Simulation summary

Crystal; Space group; Case; Theory; Volume per atom [Å^3/atom]; experiment
delafossite CuO2Pr; -; -; r²SCAN; 17.7; volume = 17.34 Å³/atom (diffraction)
CSi7Sn2; R3m, rhombohedral; under biaxial strain of -0.75% in the (0001) plane; r²SCAN; 20.4; -
Mo5Sc; C2/m, monoclinic; under biaxial strain of -1.5% in the (001) plane; r2SCAN+SOC; 15.9; -
Cs2S4SeTe; P1, triclinic; -; r²SCAN; 34.8; -
FeNiSi; Pnma, orthorhombic; -; GGA-PBEsol; 10.8; -
Bi2InO6Y; P2_1/c, monoclinic; -; r²SCAN; 14.4; -
Co4Rh5; I4/mmm, tetragonal; -; r²SCAN; 12.8; -
Cd5S4Te; I-4, tetragonal; -; r2SCAN+rVV10; 26.7; -